DFT results

Within r²SCAN, Au3 Ge4 La2 Pt1 (P-4m2) is found to have a formation energy of -0.7 eV/atom.
Al1 S5 Sr2 Zr1 (Cmc2_1) was studied in r²SCAN, where its quadrupole coupling size (Zr) equals 12.7 MHz and its highest NQR line (Zr) equals 3.77 MHz.
Within r2SCAN+U, B4 Cu1 Ho2 O10 (P2_1/c) is found to have an other spins edge below the valence band top of 0.12 eV and an other spins edge above the conduction band bottom of 3.33 eV.
RuPd3Ge4 (Pm) was studied in SevenNet-l3i5 (machine-learned potential), where its lowest optical phonon at the zone centre (negative if imaginary) equals 67.80 cm⁻¹.
Within r²SCAN, Mn2RhGe (F-43m) is found to have a wavelength (dip in reflectance) of 590 nm and a reflectance (dip in reflectance) of 41 %.
Within r²SCAN, Ba1 O5 Se2 (P2_1/c) is found to have a strongest infrared line of 780 cm-1, a strongest infrared line's intensity of 688 km/mol, a total infrared intensity of 3779 km/mol and a highest polar longitudinal frequency of 875 cm-1.
As2 Mn2 Sr1 (I4/mmm) was studied in r²SCAN, where its field gradient Vzz (Sr) equals -0.63 ×10²¹ V/m², its field gradient's asymmetry (Sr) equals 0.00, its quadrupole coupling size (Sr) equals 4.66 MHz, its highest NQR line (Sr) equals 0.777 MHz, its field gradient Vzz (Mn) equals 2.38 ×10²¹ V/m² and its field gradient's asymmetry (Mn) equals 0.00.
Sc2HfTe4 (C2/m) was studied in r2SCAN+rVV10 (remark: metallic, and in good metals electrons carry most of the heat), where its bulk over shear modulus equals 1.66, its longitudinal sound speed equals 3.93 km/s, its transverse sound speed equals 2.27 km/s, its mean sound speed equals 2.52 km/s, its Debye temperature equals 248 K and its minimum lattice thermal conductivity equals 0.51 W/(m K).
Ag1 Ge1 Mg2 Pd1 Sb1 (R3m) was studied in r2SCAN+rVV10, where its least plasma energy over polarisations equals 5.99 eV, its ratio of the second-greatest to the greatest of the three principal plasma energies equals 1, its share of sunlight that a flat surface absorbs equals 36 %, its transmittance of daylight through a film 10 nm thick equals 75 %, its plasmonic quality −ε1/ε2 at 633 nm equals 1.19 and its reflectance at 633 nm equals 58 %.
Within r²SCAN, Ba1 O8 P2 Pt1 (C2/m) is found to have a bulk modulus of 75 GPa.
Within r2SCAN+rVV10 shifted to the HSE06 gap, Be(NO3)2·4H2O (I-42d) is found to have a refractive index at long wavelengths of 1.51, an electronic permittivity of 2.27, a refractive index at 589 nm of 1.52, a birefringence at long wavelengths of 0.199, a birefringence at 589 nm of 0.212 and a Abbe number of 49.
Within r²SCAN, Ca3 Cu7 Ga2 (R-3m) is found to have a states at the Fermi level of 0.42 per eV per atom.
Within r²SCAN, Ti4Ir5In (P4/mmm) is found to have a mean interband ε2 from 800 to 2500 nm of 28.
Within r²SCAN, Ni1 Y1 Zn1 (Pnma) is found to have a bulk modulus of 95 GPa.
Fe1 Mo1 Si1 (Pnma) was studied in r²SCAN, where its field gradient Vzz (Si) equals -0.25 ×10²¹ V/m² and its field gradient's asymmetry (Si) equals 0.68.
The Ti(Zr) defect in O12 Pb4 Ti1 Zr3 (P1) (Wyckoff 1a (0.14, 0.69, 0.37), at the chemical potential limit that most favors the defect) was studied in r2SCAN with HSE06 band edges, where its formation energy with Fermi level in mid gap equals 0.02 eV.
Within r²SCAN, Sc6PdIn2 (P-62m) is found to have an interband ε2 (0.5 eV) of 36, an interband ε2 (0.75 eV) of 29, an interband ε2 (1 eV) of 31, an interband ε2 (1.25 eV) of 21, an interband ε2 (1.5 eV) of 18 and an interband ε2 (2 eV) of 14.
As3 Ga1 In3 Sb1 (P3m1) was studied in r²SCAN, where its lowest optical phonon at the zone centre (negative if imaginary) equals 30.71 cm⁻¹.
Within r2SCAN+rVV10, S4 Ti1 V1 (C2/m) is found to have a formation energy of -1.3 eV/atom.
Ba3 Mg1 O9 Ta2 (P-3m1) was studied in PBE+D3, where its static dielectric constant equals 31. Experiment gives it a static permittivity of 25 (polycrystal, microwave permittivity).
Within HSE06 with spin–orbit coupling, mobile electrons in Bi1 Cu1 F2 S1 (Cmcm) is found to have a highest power factor over relaxation time (300 K) of 4.4 ×10¹⁰ W/(m K² s), a highest power factor over relaxation time (600 K) of 16 ×10¹⁰ W/(m K² s) and a highest power factor over relaxation time (900 K) of 31 ×10¹⁰ W/(m K² s).
Au6 Cu2 Zn1 (P4_2/mnm) was studied in r²SCAN, where its resistivity times mean free path along worst axis equals 11.4 ×10⁻¹⁶ Ω m².
As1 La6 S2 Se3 (C2/m) was studied in r2SCAN+rVV10, where its mean Bader basin volume (La) equals 23.1 Å³, its mean Bader basin volume (As) equals 33.3 Å³, its mean Bader basin volume (Se) equals 33.0 Å³ and its mean Bader basin volume (S) equals 28.6 Å³.
The (010) surface of HgCdSe2 (Cm) (ending in HgCdSe2 over HgCdSe2, from the bulk band edges) was studied in r2SCAN+rVV10, where its surface electron affinity equals 5.6 eV.